DFT results

## CaO6Pb2Ti [P4mm]
LDA+U results
calculated smallest direct gap: 1.776 eV

## IrPdTa [Cmcm]
r²SCAN results
interband ε2 (0.5 eV): 26
interband ε2 (0.75 eV): 21
interband ε2 (1 eV): 32
interband ε2 (1.25 eV): 35
interband ε2 (1.5 eV): 29
interband ε2 (2 eV): 27

## Mg2N6Nb3Ta [C2/m]
r²SCAN results
quadrupole coupling size (Ta): 1059 MHz
highest NQR line (Ta): 223 MHz

## Cr3F8In2 [P-1]
r2SCAN+U+rVV10 results
exfoliation energy: 15.3 meV/Å²
exfoliation energy: 37 meV/atom
layer ionisation energy: 4.57 eV
layer electron affinity: 2.40 eV
layer thickness between outermost nuclei: 5.62 Å

## SrSiF6 [R-3]
r²SCAN results
static permittivity: 5.3

## Rb2K2Sb2O5 [Cm]
r2SCAN shifted to the HSE06 gap results
refractive index at 589 nm (at 18° from a): 1.76
refractive index at 589 nm (at 26° from c): 1.84
refractive index at 589 nm (along b): 1.85

## CaIn2HfO6 [R3], (10-14) surface, ending in O over 2 O and, on the other side, ending in O over O and O
r²SCAN results
mean surface energy: 1.24 J/m²
filled surface states above valence top: 0.90 eV
mean tensile surface stress averaged over directions: 1.1 N/m

## Ba3OSe2 [C2/c]
r2SCAN+rVV10 shifted to the HSE06 gap results
refractive index at long wavelengths: 2.11
electronic permittivity: 4.46
refractive index at 589 nm: 2.21
birefringence at long wavelengths: 0.024
birefringence at 589 nm: 0.031
Abbe number: 15

## FeO6RbTe [P312]
HSE results
calculated band gap: 2.69 eV

## Ag2Au2Ca [I4/mmm]
r²SCAN results
volume: 21.3 Å³ per atom

## BaSrMnTe3 [Cmcm]
r2SCAN+rVV10 results
remark: elastically unstable
elastic constant (C44): -7.2 GPa
elastic constant (C55): 20.0 GPa
elastic constant (C66): 27.0 GPa

## Li2Ti2RhIrGa2 [P-4m2]
r²SCAN results
colour CIELAB (L*): 79
colour CIELAB (a*): -1
colour CIELAB (b*): 2
colour CIELAB (C*): 3

## Y2NbRu5Si2 [P4/mbm]
r²SCAN results
states at the Fermi level: 0.28 per eV per atom

## CsHSn [Ama2], shear strain of +2.25% between the [010] and [100] directions
r2SCAN+SOC results
energy relative to the unstrained cell: 0.084 meV/atom
shear stress: 0.035 GPa

## FNiO3Sr2 [I4mm]
r2SCAN+U results
states at the Fermi level per eV per atom of its element (Sr 4d): 0.020
states at the Fermi level per eV per atom of its element (Ni 3d): 0.31
states at the Fermi level per eV per atom of its element (O 2p): 0.41
states at the Fermi level per eV per atom of its element (F 2p): 0.015

## O13Pt4Y4 [Imm2]
r²SCAN results
electronic permittivity by r2SCAN: 9.88

## Na2S4SiZn [Pc]
r2SCAN+rVV10 results
density: 2.61 g/cm³
energy above competing phases: 29 meV/atom
cohesive energy: 3.74 eV/atom

## CaGaGe2Pd [I4mm]
r²SCAN results
wavelength (dip in reflectance): 500 nm
reflectance (dip in reflectance): 48 %

## AgIr2Mg3Y3 [P-62m]
r²SCAN results
states at the Fermi level per eV per atom of its element (Y 4d): 0.95
states at the Fermi level per eV per atom of its element (Ir 5d): 0.34
states at the Fermi level per eV per atom of its element (Ag 4d): 0.037

## B4Nb [Immm], constrained to the CrB4 lattice
MS-PBEl results
density of states within about 0.2 eV of the Fermi level: 0.240 states/eV per atom

## MnInMoF6 [P-31c]
r2SCAN+U and HSE06 results
electronic permittivity: 2.55
ionic permittivity: 8.06
refractive index: 1.60
birefringence: 0.021
reflectance below the gap: 0.053
electronic polarisability: 13.0 Å³ per formula unit

## Au4BaSr [Immm]
r2SCAN+rVV10 results
density of states within about 0.2 eV of the Fermi level: 0.284 states/eV per atom

## beta-erbium pyrosilicate
r²SCAN results
volume: 12.7 Å³ per atom
measured: Er2Si2O7 (P21/c): volume 12.69 Å³/atom (diffraction)

## BaCuMg2 [Cmcm]
r²SCAN results
width of hyperbolic range: 0.00 eV
mean interband ε2 from 800 to 2500 nm: 34

## AgHfS4Y [Imma]
r2SCAN+SOC results
valence spin splitting: 0.00 meV
valence spin splitting coefficient α: 0.00 eV Å
conduction spin splitting: 0.00 meV
conduction spin splitting coefficient α: 0.00 eV Å

## hexagonal GaS(0001)/orthorhombic FeP2(010) junction
r2SCAN+rVV10 with HSE06 band edges results
valence offset (film less substrate): 0.31 eV
conduction offset (film less substrate): 0.98 eV

## Al3InP4 [P-43m], In monovacancy, under the most favorable growth conditions for the defect
r2SCAN with HSE06 band edges results
remark: further charges may be stable
formation energy with Fermi level at valence band top (charge +3): 1.18 eV
formation energy with Fermi level at valence band top (charge +2): 2.14 eV
formation energy with Fermi level at valence band top (charge +1): 3.03 eV
formation energy with Fermi level at valence band top (charge 0): 3.87 eV
formation energy with Fermi level at valence band top (charge -1): 4.83 eV
formation energy with Fermi level at valence band top (charge -2): 6.18 eV

## Fr4CaMg3F12 [R-3m]
r2SCAN shifted to the HSE06 gap+SOC results
refractive index at long wavelengths: 1.54
electronic permittivity: 2.38
refractive index at 589 nm: 1.55
birefringence at long wavelengths: 0.002
birefringence at 589 nm: 0.002
Abbe number: 84

## BNU [Cmcm]
r²SCAN results
energy of formation: -1.22 eV per atom

## H5KNa2Zn [Immm], (001) plane strained biaxially by -1%
GGA-PBEsol results
lowest optical phonon at the zone centre (negative if imaginary): 86.99 cm⁻¹
mean electronic relative permittivity: 4.497
long-wavelength refractive index (mean over directions): 2.121

## zinc indium selenide [I-4]
HSE results
calculated least direct gap: 1.94 eV
calculated band gap with spin-orbit coupling: 1.80 eV
measured: smallest direct gap 1.82 eV (thiogallate, 300 K, optical), band gap 1.82 eV (defect chalcopyrite, photoelectric)

## Co4HfSi4Ta [Cmmm]
MACE-MPA-0 (machine-learned potential) results
lowest optical phonon at the zone centre (negative if imaginary): 57.47 cm⁻¹